Compound & Symmetry & System & measured & Functional & Remark & Result \\
\hline
Ta5Nb2Fe & Pbam & - & - & r²SCAN & - & magnetic moment 0.03 μB/atom \\
CuIrF6(10-1) surface & P-1 & a half layer of F termination above 2 F, CuIr, 2 F, 2 F, 2 F, CuIr, 2 F, 2 F, 2 F, CuIr, 2 F and 2 F & - & r²SCAN & - & tensile surface stress averaged over directions 1.4 N/m \\
RuRh6Pd & P4/mmm & - & - & r²SCAN & - & shear modulus 154 GPa; Young's modulus 390 GPa; Poisson ratio 0.26; density 12.4 g/cm³; hydrostatic bulk modulus 275 GPa; universal anisotropy index 0.28 \\
aurous iodide & Cmme & - & - & r2SCAN+rVV10 shifted to the HSE06 gap & - & computed onset above band gap 1.16 eV; onset of direct absorption at 10 per μm 3.29 eV; direct absorption at 589 nm 0.00 per μm; efficiency of an ideal solar cell 0.5 μm thick by direct absorption 2.6 % \\
SrPd6Bi4 & P-6m2 & - & - & r²SCAN & - & states at the Fermi level per eV per atom of its element (Sr 4d) 0.38; states at the Fermi level per eV per atom of its element (Pd 4d) 0.29; states at the Fermi level per eV per atom of its element (Bi 6s) 0.063; states at the Fermi level per eV per atom of its element (Bi 6p) 0.50 \\
ScRuPtGa & F-43m & - & - & r²SCAN & - & mean Bader basin volume (Sc) 9.1 Å³; mean Bader basin volume (Ru) 18.1 Å³; mean Bader basin volume (Pt) 21.1 Å³; mean Bader basin volume (Ga) 12.2 Å³ \\
CdInPS & R3m & under uniaxial strain of +2.4% in the [0001] direction & - & PET-OMAD-S (machine-learned potential) & - & energy relative to the unstrained cell 3.913 meV/atom; uniaxial stress, positive in tension 2.093 GPa \\
CdZnSeTe & R3m & +1.6% equibiaxial strain in (10-10) & - & PBEsol on HSE06 bands with spin–orbit coupling & - & electron mobility at 300 K (mean over directions) 842.5 cm²/(V s); electron mobility at 300 K (in the strained plane, on average) 846.8 cm²/(V s); electron mobility at 300 K (normal to the strained plane) 833.7 cm²/(V s); hole mobility at 300 K (mean over directions) 133.4 cm²/(V s); hole mobility at 300 K (in the strained plane, on average) 88.74 cm²/(V s); hole mobility at 300 K (normal to the strained plane) 222.8 cm²/(V s) \\
Mg2TiO2(BO3) & Pbam & - & - & r2SCAN+U & - & magnetic moment 0.00 μB/atom \\
Mn2Co3Al & Cmmm & - & - & r²SCAN & - & magnetic moment 1.35 μB/atom \\
HfTa2Nb2 & R-3m & - & - & r²SCAN & - & states at the Fermi level 1.36 per eV per atom \\
NiSi3P4 & I-42m & - & thermal conductivity = 10 W/(m K) (polycrystal, 300 K, PPMS thermal transport option) & Boltzmann equation in r2SCAN & - & share of the lattice thermal conductivity that is tunnelling between modes at 300 K by the Boltzmann equation in r2SCAN 0.27 %; ratio of the best direction's lattice thermal conductivity to the worst's at 300 K by the Boltzmann equation in r2SCAN 1.16; lattice thermal conductivity in its worst direction at 300 K by the Boltzmann equation in r2SCAN 41.94 W/(m K); mean width of the phonons, as a share of their frequency, at 300 K by the Boltzmann equation in r2SCAN 0.40 %; mean lattice thermal conductivity in r2SCAN at 300 K 46.39 W/(m K) \\
CsAuPSeS2 & C2/m & at 300 K & - & r2SCAN+rVV10 & - & cubic forces at classical thermal displacements percent of harmonic 19; four phonon percent of heat carrying phonons scattering 9; tunnelling percent of conductivity 8 \\
Ba2CaGa2 & R-3m & - & - & r²SCAN & - & quadrupole coupling size (Ca) 0.391 MHz; highest NQR line (Ca) 0.084 MHz; field gradient Vzz (Ga) -5.59 ×10²¹ V/m²; field gradient's asymmetry (Ga) 0.00; quadrupole coupling size (Ga) 23.1 MHz; highest NQR line (Ga) 11.5 MHz \\
IrSF & P3m1 & - & - & r2SCAN+rVV10 & - & shear modulus 39.5 GPa; Young's modulus 98.4 GPa; Poisson ratio 0.25; density 8.85 g/cm³; hydrostatic bulk modulus 43.4 GPa; universal anisotropy index 4.6 \\
HIO3 & P212121 & - & - & r2SCAN and r2SCAN+rVV10 & signs depend on the cell's orientation & ions' part of the Pockels coefficient (r52) -5.28 pm/V; ions' part of the Pockels coefficient (r63) -4.48 pm/V; ions' part of the Pockels coefficient (r41) -3.72 pm/V \\
Y2Cu12Al5 & R-3m & - & - & r²SCAN & - & colour CIELAB (L*) 83; colour CIELAB (a*) -1; colour CIELAB (b*) 15; colour CIELAB (C*) 15 \\
CaV4O10 & Pmm2 & - & - & r2SCAN+U and HSE06 & - & largest shear thickness coupling k2 1.0 %; largest clamped film e31f 0.20 C/m²; largest harvesting figure 0.43 GPa \\
HgIn4Te3 & P-43m & (331) surface & - & r2SCAN+rVV10 & - & surface energy 0.39 J/m2 \\
MgAuZn2 & P4/mmm & - & - & vdW-DF2 & - & computed band gap 0.00 eV \\
Ti3PdPt2Zn2Al & Amm2 & - & - & r²SCAN & - & nearest neighbours (Pd–Al) 2.55 Å; nearest neighbours (Pt–Al) 2.60 Å; nearest neighbours (Pd–Zn) 2.62 Å; nearest neighbours (Ti–Pd) 2.73 Å; nearest neighbours (Ti–Pt) 2.73 Å \\
Rh2Si & Fm-3m & - & - & r²SCAN & - & permittivity at 633 nm (ε1) -8.8; permittivity at 633 nm (ε2) 11 \\
Cd3Hg2S4Te & Imm2 & pressure: 1 GPa & - & PET-MAD-S 1.6 (machine-learned potential) & - & lowest optical phonon at the zone centre (negative if imaginary) 20.89 cm⁻¹ \\
NaSr3RuO6 & R-3c & - & - & r2SCAN and HSE06 & - & strongest infrared line 469 cm-1; strongest infrared line's intensity 1567 km/mol; total infrared intensity 8957 km/mol; highest polar longitudinal frequency 655 cm-1 \\